r²SCAN+U run on CrZrTaO6 (space group P42nm) (remark: without LO-TO splitting) finished: top optical phonon = 830 cm⁻¹
HSE06 run on Ca2HgNP (space group P4/mmm) (remark: without LO-TO splitting) finished: top optical phonon = 587 cm⁻¹
r²SCAN run on Ag2InF6 (space group P2_1/c) (remark: has imaginary modes; without LO-TO splitting) finished: top optical phonon = 474 cm⁻¹
HSE06 run on iron diantimonide (FeSb2) (space group I4/mcm), keeping the FeBi2 lattice (remark: doubtful; without LO-TO splitting) finished: top optical phonon = 120 cm⁻¹ [experiment: FeSb2 (Pnnm): highest zone-centre phonon 277 cm⁻¹ (at 5 K, by infrared reflectance, on a single crystal)]